C2As2F12N2Te4 in P21/c, #14, pressurized to 4 GPa / r2SCAN+D3(BJ) / lattice constant a 5.947 Å / lattice constant b 9.960 Å / lattice constant c 12.53 Å / density 4.500 g/cm³ / mean distance to the nearest neighbour 1.795 Å / shortest distance from C to its first shell of neighbours 1.155 Å
Hf3Si2 in P4/mbm, #127 / r2SCAN / lattice constant a 7.001 Å / lattice constant c 3.658 Å; vs measured: a = 6.988, c = 3.675 Å (X-ray diffraction)
niobium monoxide in Pm-3m, #221, under uniaxial strain of -1% in the [111] direction / r2SCAN / lattice constant a 4.213 Å / density 7.258 g/cm³ / mean distance to the nearest neighbour 2.106 Å / shortest distance from O to its first shell of neighbours 2.106 Å / longest distance from O to its first shell of neighbours 2.106 Å / mean transverse strain 0.300 %; vs measured: unstrained NbO (Pm-3m): a = 4.21 Å (X-ray diffraction), density = 7.3 g/cm³ (X-ray)
ZnNi9Sb2 in P4/mmm, #123 / r2SCAN / lattice constant a 3.657 Å / lattice constant c 10.80 Å / density 9.622 g/cm³ / mean distance to the nearest neighbour 2.531 Å
VMnCoS4 in Cm, #8, parallel (FM) spin order / PBEsol / lattice constant a 11.58 Å / lattice constant b 3.157 Å / lattice constant c 5.632 Å / density 5.217 g/cm³ / mean distance to the nearest neighbour 2.241 Å
Ti3Nb3Ir2 in Pmm2 / r2SCAN / lattice constant a 5.075 Å / lattice constant b 5.088 Å / lattice constant c 5.049 Å
skippenite (Bi2Se2Te) in R-3m, Hf substituting for Bi, 1 in 14 / r2SCAN+rVV10 / lattice constant a 4.258 Å / lattice constant c 29.37 Å / mean distance from the doped site to its 6 nearest neighbours 2.815 Å / change in volume per atom -0.446 %
Al3Cu2NiY3 in P-62m, #189 / PBEsol / lattice constant a 6.907 Å / lattice constant c 3.974 Å / density 5.395 g/cm³ / mean distance to the nearest neighbour 2.686 Å / mean distance from Cu to its 9 nearest neighbours 2.828 Å
B2 YMg in Pm-3m / revPBE+D3 / lattice constant a 3.733 Å; vs measured: a = 3.81 Å (diffraction)
L12-ordered Pt3Cr / revPBE+D3 / lattice constant a 3.853 Å; vs measured: a = 3.873 Å (diffraction)
MnZrGe in P-62m, #189, parallel (FM) spin order / PBEsol / lattice constant a 6.635 Å / lattice constant c 3.781 Å / density 7.562 g/cm³ / mean distance to the nearest neighbour 2.588 Å
lutetium monosilicide in Cmcm, #63 / revPBE+D3 / lattice constant a 4.083 Å / lattice constant b 10.116 Å / lattice constant c 3.698 Å; vs measured: a = 4.15, c = 3.75 Å (on the paper's own axes)
bcc lithium / r2SCAN+D4 / lattice constant a 3.472 Å; vs measured: a = 3.47 Å (bcc)
ZnFr4P2 in R-3m, #166 / HSE06 / lattice constant a 6.301 Å / lattice constant c 27.90 Å / density 5.294 g/cm³ / mean distance to the nearest neighbour 3.058 Å
CZTSe in I-42m, #121, copper-site rhodium, with 10% rhodium / r2SCAN / lattice constant a 5.682 Å / lattice constant c 11.53 Å / mean distance from the doped site to its 4 nearest neighbours 2.465 Å / change in volume per atom 0.680 %
GaNiPtRh in F-43m, #216 / PBEsol / lattice constant a 5.948 Å / density 13.46 g/cm³ / mean distance to the nearest neighbour 2.575 Å / shortest distance between two atoms 2.575 Å
Zn3Mg3GeO8 in C2/m, #12 / r2SCAN / lattice constant a 8.436 Å / lattice constant b 8.451 Å / lattice constant c 5.965 Å / density 5.181 g/cm³ / mean distance to the nearest neighbour 2.012 Å / β of the conventional cell 134.9 °
CdSn3Zn2O6 in Pm, N substituting for O (site 3 of 6), 1 in 12 / r2SCAN+D3(BJ) (remark: doubtful: a label or description may not fit the structure that was computed) / lattice constant a 6.375 Å / lattice constant b 3.373 Å / lattice constant c 9.217 Å / mean distance from the doped site to its 4 nearest neighbours 1.984 Å
TeSe2 in C2/m, #12, under biaxial strain of -3% in the (100) plane / rev-vdW-DF2 / lattice constant a 10.21 Å / lattice constant b 3.843 Å / lattice constant c 4.972 Å / density 5.151 g/cm³ / mean distance to the nearest neighbour 2.545 Å / shortest distance from Se to its first shell of neighbours 2.412 Å
SnLaMg in P4/nmm, #129 / r2SCAN / lattice constant a 4.654 Å / lattice constant c 7.890 Å
orthorhombic Ni4B3 / r2SCAN / lattice constant a 11.84 Å / lattice constant b 2.979 Å / lattice constant c 6.515 Å / density 7.720 g/cm³ / mean distance to the nearest neighbour 1.985 Å / shortest distance from Ni to its first shell of neighbours 2.009 Å; vs measured: a = 11.954, b = 2.982, c = 6.568 Å (diffraction, on the paper's own axes), density = 7.55 g/cm³ (o-Ni4B3, orthorhombic)
CoNd2BaO5 in Immm, #71 / PBEsol / lattice constant a 3.710 Å / lattice constant b 5.858 Å / lattice constant c 11.57 Å / density 7.460 g/cm³ / mean distance to the nearest neighbour 2.223 Å / shortest distance between two atoms 1.855 Å; vs measured: a = 3.808, b = 5.956, c = 11.8 Å (diffraction, on the paper's own axes)
Zr6N in P-31m / r2SCAN / lattice constant a 5.685 Å / lattice constant c 5.181 Å / density 6.429 g/cm³ / mean distance to the nearest neighbour 2.258 Å / shortest distance from Zr to its first shell of neighbours 2.258 Å / longest distance from Zr to its first shell of neighbours 2.258 Å
double perovskite lanthanum magnesium titanate / revPBE+D3 / lattice constant a 5.547 Å / lattice constant b 5.592 Å / lattice constant c 9.610 Å / cell angle β 125.17 degrees; vs measured: a = 5.564 Å (powder XRD, on the paper's own axes)
Cr2TiS6 in C2/m, #12, under uniaxial strain of +1.5% in the [010] direction / rVV10 / lattice constant a 12.36 Å / lattice constant b 3.448 Å / lattice constant c 8.051 Å / density 3.461 g/cm³ / mean distance to the nearest neighbour 2.373 Å / shortest distance from S to its first shell of neighbours 2.356 Å
L21 SnTiPd2 / B3LYP / lattice constant a 6.501 Å; vs measured: a = 6.335 Å (cubic MnCu2Al-type full Heusler, 300 K, powder XRD)
In7Sc3 in P-1, #2, scandium-site niobium (next to 10 In and 2 Sc), 1 out of 9 / r2SCAN / lattice constant a 4.381 Å / lattice constant b 6.294 Å / lattice constant c 8.505 Å / mean distance from the doped site to its 12 nearest neighbours 3.131 Å / change in volume per atom -1.427 %
B2 IrLu / RPBE / lattice constant a 3.387 Å; vs measured: a = 3.33 Å (CsCl type)
BST50 in Fm-3m, #225 / HSE06 / lattice constant a 7.875 Å
magnesium boron nitride in P4/mmm, #123, pressurized to 12 GPa / r2SCAN / lattice constant a 2.994 Å / lattice constant c 7.648 Å / density 3.046 g/cm³ / mean distance to the nearest neighbour 1.718 Å / shortest distance from Mg to its first shell of neighbours 1.973 Å / longest distance from Mg to its first shell of neighbours 2.180 Å; vs measured: Mg3BN3 (tetragonal, high-pressure phase): density = 2.75 g/cm³
BaScAuTe3 in Cmcm, -1.6% biaxial strain in the (001) plane / HSE06 / lattice constant a 4.318 Å / lattice constant b 14.61 Å / lattice constant c 11.31 Å / density 7.095 g/cm³ / mean distance to the nearest neighbour 2.893 Å / shortest distance from Sc to its first shell of neighbours 2.965 Å
kesterite-type copper zinc germanium selenide / revPBE / lattice constant a 5.719 Å / lattice constant c 11.358 Å; vs measured: a = 5.603, c = 11.045 Å (kesterite)